First-principles data

RuCu<sub>3</sub>Al<sub>5</sub> (I-4m2, no. 119) (+2.4% [100] uniaxial strain, lateral dimensions fixed) was studied in r2SCAN, where its average nearest-neighbor distance equals 2.440 angstrom, its minimum first-shell coordination distance d<sub>min</sub> of Al equals 2.415 angstrom and its maximum first-shell Al–neighbour separation r<sub>max</sub> equals 3.051 angstrom.
Within r2SCAN, Sc<sub>3</sub>Zr (P2<sub>1</sub>/m, no. 11) is found to have a C<sub>46</sub> of 0.4 GPa.
Within LDA, Ba<sub>2</sub>AgLiTe<sub>2</sub>F<sub>2</sub> (P-4m2, no. 115) is found to have a V/N of 23.1 Å³/atom.
When CrPt3 (Pm-3m) is measured, the ordered moment is 2.22 μB (for Cr, 300 K, ordered alloy). Cu3Au-type CrPt<sub>3</sub> was studied in r2SCAN+SOC, where its density of electronic states g(E) within roughly 0.2 eV on either side of the Fermi level equals 1.204 states/eV per atom, its largest atomic spin magnetic moment equals 3.212 μB and its magnitude of the largest atomic orbital magnetic moment equals 0.151 μB.
Within r2SCAN, SrCo3P2 (C2/m) is found to have a log-log slope of magnetic moment versus volume of 0.28 and a bulk modulus of 86.8 GPa.
Within r2SCAN, Zr<sub>4</sub>PS<sub>5</sub> (C2/m, no. 12) is found to have a Zr 4d PDOS at E<sub>F</sub> (states/eV/Zr atom) of 0.71, a P 3p PDOS at E<sub>F</sub> (states/eV/P atom) of 0.047 and a S 3p PDOS at E<sub>F</sub> (states/eV/S atom) of 0.15.
Within r2SCAN+rVV10, VSBr (P2<sub>1</sub>/m, no. 11) is found to have an average Bader volume per V atom of 9.9 Å3, an average Bader volume per S atom of 26.3 Å3 and an average Bader volume per Br atom of 29.0 Å3.
Within r2SCAN+rVV10, RbAgPbCl<sub>4</sub> (P2<sub>1</sub>/m, no. 11) is found to have a V/N of 28.1 Å³/atom.
Sr4Nd4Ga3AlO16 (C2) was studied in r2SCAN, where its E<sub>f</sub> equals -3.07 eV/atom.
Ti<sub>3</sub>Co<sub>4</sub>In (R-3m, no. 166) was studied in r2SCAN, where its magnetic moment equals 0.38 μB/atom.
Within r2SCAN+rVV10, Al2AmBr8 (P2/c) is found to have a hull distance of 0.0 meV per atom, a cohesive energy of the solid of 3.49 eV/atom, a ρ of 4.43 g/cc and an energy of formation including the spin-orbit interaction of -1.468 eV/atom.
LaYPd<sub>4</sub>Sn<sub>2</sub> (P-6m2, no. 187) was studied in r2SCAN, where its calculated band gap in the presence of spin-orbit coupling equals 0.00 eV.
Within r2SCAN, Ti2Fe2IrPtGa2 (P-4m2) is found to have a d<sub>NN</sub>(Ti–Fe) of 2.59 angstrom, a d<sub>NN</sub>(Ti–Ir) of 2.59 angstrom, a d<sub>NN</sub>(Fe–Ga) of 2.61 angstrom and a d<sub>NN</sub>(Pt–Ga) of 2.62 angstrom.
Experiment gives Cu3PS4 (Pmn21) a volume of 17.52 Å³/atom (diffraction). enargite-type copper thiophosphate was studied in r2SCAN+rVV10, where its V/N equals 16.9 Å³/atom.
Rb<sub>2</sub>NiCl<sub>5</sub> (I4mm, no. 107) was studied in r2SCAN, where its lattice parameter a equals 7.100 angstrom, its unit cell dimension c equals 9.379 angstrom, its ρ equals 2.858 g/cc and its average nearest-neighbor distance equals 2.529 angstrom.
Within r2SCAN, Hf<sub>2</sub>Co<sub>2</sub>Ag (P4/mbm, no. 127) is found to have a Neel temperature of 470 K, a T<sub>ord</sub> (mean field) of 794 K, a Curie-Weiss temperature θ<sub>CW</sub> of 617 K, a spin wave (SW) bandwidth W<sub>SW</sub> of 877 meV, a fastest spin-wave speed of 69 km/s and a spin-wave velocity along the slowest direction of 44 km/s.
Y<sub>2</sub>InAlS<sub>6</sub> (R3, no. 146) was studied in PBEsol, where its θ<sub>D</sub>^el equals 284.8 K.
Within r2SCAN, Zr<sub>2</sub>Pt<sub>9</sub>Sn (P4/mmm, no. 123) is found to have an optical absorption per unit volume of a small spherical particle in water between 400 and 700 nm of 7.9 μm²/μm³ and an optical absorption per unit volume of a small spherical particle in water between 700 and 1350 nm of 2.2 μm²/μm³.
Na<sub>3</sub>SrNiBi<sub>5</sub> (P2<sub>1</sub>/m, no. 11) was studied in r2SCAN+rVV10, where its magnetic moment equals 0.00 μB/atom.
Within r2SCAN+U+rVV10, BiCu2O4 (I41/a) is found to have a magnetic moment of 0.00 μB/atom.
the SrAu<sub>2</sub>AgZn<sub>2</sub> (10-10) surface (P-3m1, no. 164) (7.7 Å slab) was studied in HSE06, where its density of electronic states g(E) within roughly 0.2 eV on either side of the Fermi level equals 0.309 states/eV per atom.
Within HSE06, ZnSnHg<sub>4</sub>S<sub>2</sub>Se<sub>4</sub> (Cm, no. 8) is found to have a ρ of 6.782 g/cc, an average nearest-neighbor distance of 2.530 angstrom, a lattice parameter a of 7.335 angstrom, a lattice parameter b of 12.63 angstrom, a unit cell dimension c of 7.242 angstrom and a conventional unit cell angle β of 94.38 °.
Within r2SCAN, NdRuSi (P4/nmm, no. 129) is found to have an incompressibility of 85 GPa.
Ti3Au5 (P4/mmm) was studied in BEEF-vdW, where its E<sub>f</sub> equals -0.33 eV/atom.
WTeO<sub>6</sub> (R-3, no. 148) was studied in r2SCAN, where its vibrational free energy at 50 K equals 76 meV per atom, its vibrational free energy at 100 K equals 75 meV per atom, its vibrational free energy at 200 K equals 68 meV per atom, its vibrational free energy at 298 K equals 54 meV per atom, its vibrational free energy at 600 K equals -23 meV per atom and its vibrational free energy at 1000 K equals -179 meV per atom.
Within r2SCAN, K<sub>2</sub>MoO<sub>3</sub>(SeO<sub>3</sub>) (P2<sub>1</sub>/c, no. 14) is found to have a d<sub>NN</sub>(Se–O) of 1.66 angstrom, a d<sub>NN</sub>(Mo–O) of 1.74 angstrom and a d<sub>NN</sub>(K–O) of 2.68 angstrom.
Within r2SCAN+rVV10, BaSmCuSe<sub>2</sub>S (Cmcm, no. 63) (remark: 4f levels left out) is found to have a hull distance of 0.0 meV per atom and a ρ of 6.00 g/cc.
Within r2SCAN, As 3d in ordered In<sub>0.25</sub>Al<sub>0.75</sub>As (P-43m, no. 215) (reference: arsenic, in space group 166) is found to have a binding energy E<sub>B</sub> (E<sub>VBM</sub> = 0) of 39.93 eV, a core-level binding energy shift of -1.77 eV, a core-level shift in the initial-state approximation of -2.23 eV and a core-level shift due to final-state effects of 0.46 eV.
Within DD-r2SCANH, a Co-on-Ag substitution (site 1 of 2) in Ag<sub>2</sub>W<sub>2</sub>O<sub>7</sub> (silver ditungstate) (P-1, no. 2) (1/8 substitution) (remark: doubtful) is found to have a calculated maximum bandgap in the neighbourhood of the Fermi energy of 2.483 eV.
Within r2SCAN, HfZn<sub>2</sub>Si (P4/mmm, no. 123) is found to have a density of electronic states g(E) within roughly 0.2 eV on either side of the Fermi level of 0.283 states/eV per atom, a ⟨v<sub>F</sub>⟩ of 7.995 10⁵ m/s, an isotropically averaged Drude plasma energy of 6.231 eV, an in-plane Drude plasma frequency of 6.566 eV, a ħω_p,c of 5.500 eV and a direction-averaged ρλ of 12.61 10⁻¹⁶ Ω m².
Ba<sub>2</sub>Rh<sub>2</sub>Cu (Immm, no. 71) was studied in r2SCAN, where its C<sub>11</sub> equals 108 GPa, its C<sub>12</sub> equals 47.7 GPa, its C<sub>13</sub> equals 23.5 GPa, its C<sub>22</sub> equals 66.6 GPa, its C<sub>23</sub> equals 36.7 GPa and its C<sub>33</sub> equals 82.0 GPa.
Within r2SCAN, Ba<sub>2</sub>CuZn<sub>3</sub> (Fmmm, no. 69) is found to have an ε<sub>2</sub>^inter(0.5 eV) of 45, an ε<sub>2</sub>^inter(0.75 eV) of 45, an ε<sub>2</sub>^inter(1 eV) of 44, an ε<sub>2</sub>^inter(1.25 eV) of 31, an ε<sub>2</sub>^inter(1.5 eV) of 13 and an ε<sub>2</sub>^inter(2 eV) of 8.9.